Computed values

r²SCAN+D3(BJ) gives Re4S5Se3 (P3m1) a lowest optical phonon frequency at Γ (imaginary shown as negative) of 17.65 cm-1.
r2SCAN gives La2Pt2Ag (P4/mbm) a principal component of the electric field gradient at the lanthanum site of -5.35 ×10²¹ V/m², a η_Q(La) of 0.81, an abs(C_Q) for La of 26.6 MHz, a frequency of the uppermost La NQR line of 5.31 MHz, a principal component of the electric field gradient at the silver site of 9.01 ×10²¹ V/m² and a η_Q(Ag) of 0.00.
a model fitted to full electron-phonon transport (PBEsol, on bands fitted to HSE06's, with spin-orbit coupling) predicts that CoSbS (cobalt antimony sulfide) (P213) (remark: not converged) has a highest direction-averaged electron power factor (PF), modelled by a fit to full matrix elements of 30 μW/(cm K²).
r²SCAN+rVV10 predicts that Na3Tl3MgCl8 (R-3m) has an in-plane electron effective mass m*_ab of 0.59 m₀ and an electron effective mass along the c axis of 0.78 m₀.
r²SCAN+rVV10 predicts that C7H3NO4Pb (P21/c) has a ⟨V_Bader⟩(Pb) of 24.7 Å³, a ⟨V_Bader⟩(C) of 8.3 Å³, a ⟨V_Bader⟩(O) of 16.4 Å³, a ⟨V_Bader⟩(N) of 12.7 Å³ and a ⟨V_Bader⟩(H) of 5.6 Å³.
r2SCAN gives wurtzite-stannite Cu2CdSiS4 a r2SCAN-BTE κ_l ∥ a at 300 K of 4.25 W m-1 K-1, a κ_lat,b (300 K, BTE, r2SCAN) of 3.22 W m-1 K-1, a lattice contribution to the c-axis thermal conductivity at 300 K from Boltzmann transport theory at the r2SCAN level of 4.25 W m-1 K-1, a phonon mean free path at 50% cumulative lattice thermal conductivity at 300 K (BTE, r2SCAN) of 150.7 nm, an average lattice thermal conductivity κ_L at 300 K without isotope scattering (Boltzmann transport equation, r2SCAN) of 3.94 W m-1 K-1 and a four-phonon scattering fraction for heat-carrying modes at 300 K from the Boltzmann transport equation with r2SCAN of 13.3 %.
DD-RSH-CAM gives Se replacing O (SeO) in o-hafnium oxide (Pca21) (at (0.13, 0.43, 0.36), Wyckoff 4a) a charge-state transition level (+2/+4) referenced to the VBM of 1.99 eV, a charge-state transition level (+2/+4) under the CBM of 5.20 eV, a charge-state transition level (0/+2) referenced to the VBM of 2.80 eV and a charge-state transition level (0/+2) under the CBM of 4.39 eV.
r2SCAN gives BiScO3 (R3m) a dimensionless Fröhlich coupling strength for electrons of 1.47, an electron polaron binding energy of 101 meV, an electron polaron effective mass of 0.67 m₀, a Fröhlich electron-phonon coupling parameter for holes of 2.71, a polaronic binding energy of a hole of 189 meV and an effective mass of the hole polaron of 3.0 m₀.
r2SCAN predicts that Cu3NbSe2S2 (Cmm2) has a formation energy per atom of -0.67 eV/atom.
HSE06 gives Li6Co2O7 (P-1) a maximum magnitude of the atomic-sphere moment μ(Co) of 0.96 μB.
r2SCAN predicts that Cd4SnSe5 (I4/mmm) (on the lattice of Cd4SnS5) has a lowest optical phonon frequency at Γ (imaginary shown as negative) of 34.57 cm-1.
r2SCAN predicts that Hf5Si4 (P41212) has a nearest-neighbour Si–Si distance of 2.49 Å and a Hf–Si nearest-neighbor distance of 2.60 Å.
r2SCAN predicts that B2 WMo (Pm-3m) has an rms atomic displacement of tungsten per Cartesian direction at 0 K of 0.026 Å and an rms atomic displacement of molybdenum per Cartesian direction at 0 K of 0.029 Å.
PET-OMat-S (machine-learned potential) gives AuIrS2 (R-3m) a G_H of 35.31 GPa, an aggregate Young's modulus Y (VRH) of 95.97 GPa, an elastic stiffness coefficient c11 of 155.2 GPa, an elastic stiffness coefficient c12 of 63.11 GPa, an elastic stiffness coefficient c13 of 88.40 GPa and an elastic stiffness coefficient c33 of 286.0 GPa.
PBEsol gives Ca3ZnO (Pm-3m) a lowest optical phonon frequency at Γ (imaginary shown as negative) of 102.5 cm-1.
r²SCAN+rVV10 gives PaI4Cl (I4/m) a per-atom electron population of the occupied Pa(6d) states of 2.7, a per-atom electron population of the occupied Pa(5f) states of 1.7, a Pa 5f-band center vs. VBM (occupied states) of -1.08 eV, a per-atom electron population of the occupied I(5p) states of 5.1, an I 5p-band center vs. VBM (occupied states) of -1.29 eV and a per-atom electron population of the occupied Cl(3p) states of 5.2.
SevenNet-l3i5 (machine-learned potential) gives BaAg2Ga3 (P6/mmm) an elastic stiffness coefficient c44 of 10.71 GPa, a Poisson's ratio from the Hill-averaged bulk and shear moduli of 0.435, a polycrystalline longitudinal sound velocity of 2.818 km s⁻¹, a polycrystalline shear wave velocity of 0.954 km s⁻¹ and a Debye characteristic temperature from elastic data of 114.4 K.
r2SCAN predicts that Zr35Te (P-6m2) has a magnetic moment per atom of 0.00 μB/atom.
DD-r²SCANH predicts that a neutral O vacancy in Fr2MoOCl5 (I4mm) (36-atom cell) has a calculated widest band gap in the vicinity of the Fermi level of 4.028 eV, a calculated ε(lowest unoccupied) − ε(highest occupied) of 4.028 eV, a net μ_spin per cell of 6 μB and a highest spin magnetic moment among all atomic sites of 2.231 μB.
HSE06 with spin–orbit coupling gives electrons in Ca3Ta2O8 (C2/c) (remark: The electrons are so heavy that they may hop rather than move in bands, which the calculation assumes) a 300 K Seebeck coefficient when doped to 1e+18 carriers per cubic centimeter of -726 uV/K, a 300 K Seebeck coefficient when doped to 1e+19 carriers per cubic centimeter of -528 uV/K, a 300 K Seebeck coefficient when doped to 1e+20 carriers per cubic centimeter of -332 uV/K and a 300 K Seebeck coefficient when doped to 1e+21 carriers per cubic centimeter of -145 uV/K.
r2SCAN gives primitive tetragonal YRh4B4 a mean on-site interatomic force constant (IFC) for Y of 110 N/m, a mean on-site interatomic force constant (IFC) for Rh of 209 N/m and a mean on-site interatomic force constant (IFC) for B of 144 N/m.
r²SCAN with spin–orbit coupling predicts that HgS (mercury sulfide) (P63/m) (remark: The undoped crystal's own electrons and holes change the coefficient by 10 μV/K or more up to 10¹⁸ per cm³ at 300 K, up to 10¹⁹ at 600 K and up to 10²⁰ at 900 K, and the second set's often at heavier doping and lower temperature too. Those values, of which some even have their sign reversed, hang on the gap, and on giving electrons and holes the same relaxation time. r2SCAN usually makes a gap too narrow. HSE06 gives these bands a gap of 0.67 eV) has a relaxation-time-normalized electrical conductivity of the undoped crystal parallel to the a axis at 300 K of 0.065 ×10¹⁸ per Ω m s, a relaxation-time-normalized electrical conductivity of the undoped crystal parallel to the a axis at 600 K of 0.44 ×10¹⁸ per Ω m s, a relaxation-time-normalized electrical conductivity of the undoped crystal parallel to the a axis at 900 K of 1.1 ×10¹⁸ per Ω m s, an intrinsic σ/τ along c at 300 K of 0.50 ×10¹⁸ per Ω m s, an intrinsic σ/τ along c at 600 K of 2.4 ×10¹⁸ per Ω m s and an intrinsic σ/τ along c at 900 K of 4.7 ×10¹⁸ per Ω m s.
r²SCAN+U gives Li2MnCr(PO4)2 (P21/m) a highest spin moment in any atom-centred sphere of 4.24 μB.
r2SCAN gives Sr2(CN2)Cl2 (C2/m) (at 300 K) a single-grain lattice thermal conductivity κ_l (a axis, 100 nm grain) of 3.4 W m-1 K-1, a κ_L along b in a single 100 nm grain of 3.2 W m-1 K-1 and a κ_L ∥ c (within one 100 nm grain) of 2.6 W m-1 K-1.
r2SCAN predicts that Cu7Zn2Ga2 (Imm2) has a hyperbolic spectral bandwidth Δ(ħω) of 0.00 eV and an interband ε_2 averaged over 800–2500 nm of 41.
r2SCAN predicts that TiRh2 (Cmmm) has a formation energy per atom of -0.76 eV/atom.
r2SCAN predicts that Ag3Sn (Imm2) has a principal component of the electric field gradient at the tin site of 6.11 ×10²¹ V/m² and a η_Q(Sn) of 0.94.
PBEsol predicts that triclinic CuWO4 (P-1) has a D(E) averaged from about 0.4 eV below to about 0.4 eV above E_F of 0.390 states/eV per atom.
r2SCAN gives LuN (Fm-3m) (remark: without LO-TO splitting) a highest phonon wavenumber at q = 0 (without LO–TO splitting) of 214 cm-1. Experiment gives LuN (Fm-3m) a highest zone-centre phonon of 273 cm⁻¹ (film, far-infrared FTIR).
r2SCAN predicts that PdPt4S8 (R-3m) has a wavelength of the dip in R(λ) of 720 nm and a dip reflectivity R_dip of 35 %.
r²SCAN+rVV10 shifted to the HSE06 gap gives HfI2Cl2 (P2/c) a direct-transition absorption onset at α = 1 × 10⁴ cm⁻¹ of 3.38 eV, a calculated E_onset − E_g of 0.03 eV, a direct-transition absorption onset at α = 10 × 10⁴ cm⁻¹ of 3.51 eV, a 589 nm absorption coefficient due to k-conserving transitions of 0.00 per μm and an ideal PCE at 0.5 μm absorber thickness (direct transitions only) of 1.8 %.
SCAN+rVV10 predicts that Hf2SiGeO8 (C222) (remark: doubtful) has an orientationally averaged effective hole mass (harmonic average) of 4.505 m₀.